How well do first-principles methods describe Al (Fm-3m)?

### Shear modulus
| source | value | notes |
|---|---|---|
| revPBE+D3 | 45.1 GPa | calculated |
| r2SCAN | 43.92 GPa | calculated |
| r2SCAN+D3 | 47.6 GPa | calculated |
| LAK | 47.3 GPa | calculated |
| r2SCAN+D3(BJ) | 48.72 GPa | calculated |
| LDA | 34.89 GPa | calculated |
| PET-MAD-S 1.6 (machine-learned potential) | 31.26 GPa | calculated |
| PBEsol | 34.64 GPa | calculated |
| PBE+D3 | 36.61 GPa | calculated |
| PBE0 | 33.7 GPa | calculated |
| vdW-DF-cx | 31.6 GPa | calculated |
| PBEsol+D3(BJ) | 38.54 GPa | calculated |
| PBE | 31.54 GPa | calculated |
| PW91 | 28.54 GPa | calculated |
| measured | 24.5 GPa | annealed |
| measured | 25 GPa | - |

### C12
| source | value | notes |
|---|---|---|
| r2SCAN+D3(BJ) | 69.16 GPa | calculated |
| r2SCAN+rVV10 | 69.84 GPa | calculated |
| rVV10 | 60.85 GPa | calculated |
| PBE0 | 58.9 GPa | calculated |
| RPBE | 59.12 GPa | calculated |
| revPBE | 59.8 GPa | calculated |
| PBEsol | 63.49 GPa | calculated |
| BLYP | 44.7 GPa | calculated |
| r2SCAN | 67.13 GPa | calculated |
| LDA | 64.66 GPa | calculated |
| PBE | 60.46 GPa | calculated |
| revPBE+D3 | 69.1 GPa | calculated |
| revPBE+D3(BJ) | 66.78 GPa | calculated |
| PBE+D3(BJ) | 65.92 GPa | calculated |
| measured | 60.7 GPa | fcc, single crystal |
| measured | 60.41 GPa | single crystal, 300 K |
| measured | 62 GPa | fcc |

### Band gap
| source | value | notes |
|---|---|---|
| MS2 | 0.00 eV | calculated |
| TPSS | 0.00 eV | calculated |
| HSE06 | 0.00 eV | calculated |
| LAK | 0.00 eV | calculated |
| PBEsol+D3(BJ) | 0.00 eV | calculated |
| LDA | 0.00 eV | calculated |
| vdW-DF-cx | 0.00 eV | calculated |
| r2SCAN | 0.00 eV | calculated |
| PBE | 0.00 eV | calculated |
| PBEsol | 0.00 eV | calculated |
| rSCAN | 0.00 eV | calculated |
| PBE+D3(BJ)+SOC | 0.00 eV | calculated |
| PW91+SOC | 0.00 eV | calculated |
| PBE+D3 | 0.00 eV | calculated |
| measured | 0 eV | a metal, no gap |

### Young's modulus
| source | value | notes |
|---|---|---|
| RPBE | 82.57 GPa | calculated |
| r2SCAN0 | 122 GPa | calculated |
| CHGNet 0.3.0 (machine-learned potential) | 26.43 GPa | calculated |
| SevenNet-0 (machine-learned potential) | 61.06 GPa | calculated |
| PBE0 | 89.2 GPa | calculated |
| r2SCANh | 118 GPa | calculated |
| vdW-DF-cx | 84.13 GPa | calculated |
| PBE | 83.45 GPa | calculated |
| revPBE+D3(BJ) | 124.4 GPa | calculated |
| PBEsol | 91.23 GPa | calculated |
| r2SCAN | 113.9 GPa | calculated |
| LDA | 91.99 GPa | calculated |
| vdW-DF-C09 | 87.47 GPa | calculated |
| revTPSS | 96.2 GPa | calculated |
| measured | 71 GPa | face-centered cubic |
| measured | 69 GPa | 293 K |
| measured | 70 GPa | fcc |

### Resistivity at 300 K
| source | value | notes |
|---|---|---|
| PBEsol | 2.333 μΩ cm | calculated |
| r2SCAN | 2.129 μΩ cm | calculated |
| measured | 2.655 μΩ cm | 293 K, 99.996% purity |

### Volume
| source | value | notes |
|---|---|---|
| r2SCAN | 15.91 Å³/atom | calculated |
| HSEsol | 16.01 Å³/atom | calculated |
| PBEsol | 16.18 Å³/atom | calculated |
| TPSS | 16.11 Å³/atom | calculated |
| rev-vdW-DF2 | 16.58 Å³/atom | calculated |
| OFR2 | 15.87 Å³/atom | calculated |
| PBE+rVV10L | 16.36 Å³/atom | calculated |
| HSE06 | 16.27 Å³/atom | calculated |
| vdW-DF3-opt2 | 16.39 Å³/atom | calculated |
| PBE0 | 16.15 Å³/atom | calculated |
| WC | 16.23 Å³/atom | calculated |
| r2SCAN+rVV10 | 15.83 Å³/atom | calculated |
| PBE | 16.47 Å³/atom | calculated |
| LDA | 15.8 Å³/atom | calculated |
| measured | 16.41 Å³/atom | diffraction |
| measured | 16.60 Å³/atom | diffraction |